ReO2 (P42/mnm, Z = 2, X-ray and neutron powder diffraction) was studied experimentally, and its unit-cell volume equals 64.64 Å³.
LaCoGe3 (I4mm, 10 atoms per cell, diffraction) was studied experimentally, and its unit-cell volume equals 186.7 Å³.
TlReO4 (scheelite, I41/a, Z = 4, above 123 C) was studied experimentally, and its unit-cell volume equals 442.4 Å³.
MgH7C3NO7 (P212121, Z = 4, 293 K, diffraction) was studied experimentally, and its unit-cell volume equals 769.7 Å³.
As measured, Gd4CdPd (F-43m, 96 atoms per cell, Guinier powder X-ray diffraction) is found to have a unit-cell volume of 2640 Å³.
As measured, Y2Al (Pnma, 12 atoms per cell) is found to have a unit-cell volume of 319.7 Å³.
As measured, TbMnSi (Pnma, 12 atoms per cell, diffraction) is found to have a unit-cell volume of 227.8 Å³.
TaN (ε, CoSn type (B35), P6/mmm, 6 atoms per cell, X-ray diffraction) was studied experimentally, and its unit-cell volume equals 67.71 Å³.
As measured, H9Pb2C4Br2NO2 (P-1, 80 atoms per cell, 133 K, diffraction) is found to have a unit-cell volume of 1049 Å³.
As measured, RbClO3 (R3m, hexagonal axes, Z = 3, 298 K, X-ray powder diffraction) is found to have a unit-cell volume of 262.5 Å³.
Mg2Si (antifluorite, Fm-3m, 12 atoms per cell) was studied experimentally, and its unit-cell volume equals 254.8 Å³.
La3MnGaS7 (P63, 24 atoms per cell, diffraction) was studied experimentally, and its unit-cell volume equals 544.4 Å³.
CsI (CsCl type, Pm-3m, Z = 1, 298 K) was studied experimentally, and its unit-cell volume equals 95.44 Å³.
Ag2HgO2 (P43212, Z = 4, diffraction) was studied experimentally, and its unit-cell volume equals 321 Å³.
As measured, Te2AuI (Pmma, 8 atoms per cell, diffraction) is found to have a unit-cell volume of 241.9 Å³.
SiO2 (keatite, P43212, Z = 12) was studied experimentally, and its unit-cell volume equals 480.2 Å³.
NaLiTe (Pnma, Z = 4, diffraction) was studied experimentally, and its unit-cell volume equals 300.8 Å³.
As measured, TiPbO3 (P4mm, 5 atoms per cell, 298 K, diffraction) is found to have a unit-cell volume of 63.09 Å³.
U2OsC2 (filled MoSi2 type, I4/mmm, Z = 2) was studied experimentally, and its unit-cell volume equals 150.6 Å³.
EuCuSeF (P4/nmm, 8 atoms per cell, diffraction) was studied experimentally, and its unit-cell volume equals 145.1 Å³.
As measured, Fe2Lu (MgCu2 type, Fd-3m, Z = 8) is found to have a unit-cell volume of 375.6 Å³.
OsSi (cubic, P213, Z = 4) was studied experimentally, and its unit-cell volume equals 105.8 Å³.
Ag3AsS3 (proustite, R3c, hexagonal axes, Z = 6) was studied experimentally, and its unit-cell volume equals 868.3 Å³.
As measured, CdS (hexagonal, P63mc, Z = 2) is found to have a unit-cell volume of 99.93 Å³.
As measured, ErNi4B (P6/mmm, 12 atoms per cell, 295 K, powder XRD) is found to have a unit-cell volume of 147.5 Å³.
As measured, Re2PbO8 (P31m, Z = 3, diffraction) is found to have a unit-cell volume of 505.8 Å³.
As measured, LuCoGa5 (HoCoGa5 type, P4/mmm, Z = 1) is found to have a unit-cell volume of 115.3 Å³.
As measured, SiP2 (Pa-3, Z = 4, diffraction) is found to have a unit-cell volume of 184.3 Å³.
RbAuO2 (Cmcm, Z = 4) was studied experimentally, and its unit-cell volume equals 334.3 Å³.
SiP2 (Pa-3, Z = 4, diffraction) was studied experimentally, and its unit-cell volume equals 183.3 Å³.
TiO (NaCl type, Fm-3m, 8 atoms per cell, vacancies reduced by high-pressure annealing) was studied experimentally, and its unit-cell volume equals 74.46 Å³.
As measured, KH6C2S2NO4 (P21/c, 64 atoms per cell, diffraction) is found to have a unit-cell volume of 736.7 Å³.